Ni3 Pd1 Si4 [No. 38], -2% biaxial strain in the (100) plane | DFT-PBEsol | theoretical energy gap 0.00 eV
beryllium bicarbonate [No. 15] | DFT-HSE06 | theoretical energy gap 7.81 eV
Mn1 O6 Sr2 Ta1 [No. 139] | DFT-HSE06 | theoretical energy gap 2.46 eV
La1 Lu1 O8 Ta2 [No. 5] | DFT-HSE06 | theoretical energy gap 5.70 eV
Si2 Sm1 Tc2 [No. 139] | DFT-r2SCAN (remark: 4f levels left out) | theoretical energy gap 0.00 eV
As2 Cu1 Ga1 K2 [No. 84] | DFT-HSE06 | theoretical energy gap 1.66 eV
(11-20) chromium dinitride surface [No. 187], 6.7 Å film | DFT-r2SCAN (remark: doubtful) | theoretical energy gap 0.00 eV
Al6 Br1 F1 Na4 O24 Si6 Tl4 [No. 3] | DFT-HSE06 | theoretical energy gap 4.66 eV
C2H8BiGeNS4 [No. 4] | r2SCAN+rVV10 | theoretical energy gap 2.35 eV
Hf1 O8 Si2 Sn1 [No. 10] | SOGGA | theoretical energy gap 2.01 eV
BeCN2 [I-42d] | GW (G0W0@PBEsol) | theoretical energy gap 6.70 eV
Cs3 La3 S8 U1 [No. 166] | DFT-HSE06 | theoretical energy gap 2.53 eV
Cu4 Er1 Zn1 [No. 216], on the lattice of ScCu4Zn | DFT-HSE06 | theoretical energy gap 0.00 eV
Bi8 S5 Se1 Te6 [No. 6] | rev-vdW-DF2 | theoretical energy gap 0.25 eV
Mn1 Na2 Ni2 O6 [No. 12] | r2SCAN+U | theoretical energy gap 0.88 eV
Cs2SrGeO4 [P21/m] | DD-r2SCANH with spin-orbit coupling | theoretical energy gap 6.78 eV
Bi1 Ga2 Sb1 Se8 [No. 65] | DFT-HSE06 | theoretical energy gap 0.00 eV
Co3 Fe1 [No. 194] | HISS | theoretical energy gap 0.00 eV
Ga1 Na3 Ni2 O6 [No. 12] | DFT-HSE06 | theoretical energy gap 2.33 eV
Cd1 In1 P1 S1 [No. 25] | DFT-HSE06 | theoretical energy gap 1.16 eV
Ge3 Na1 P3 [No. 26], on the r2SCAN structure | DD-RSH-CAM with spin-orbit coupling | theoretical energy gap 1.95 eV; vs experiment: optical gap 2.06 eV (at an unstated temperature, by diffuse reflectance)
TlHgCl3 [Pnma], on the r2SCAN+rVV10 structure | PBEsol-1/2 | theoretical energy gap 3.46 eV; vs experiment: band gap 2.74 eV (single crystal, 292 K, optical absorption edge)
NiAs-type titanium monoselenide | DFT-HSE06 | theoretical energy gap 0.00 eV
Pt3 S1 Se9 Sn2 [No. 8] | HSE06+D3 | theoretical energy gap 1.11 eV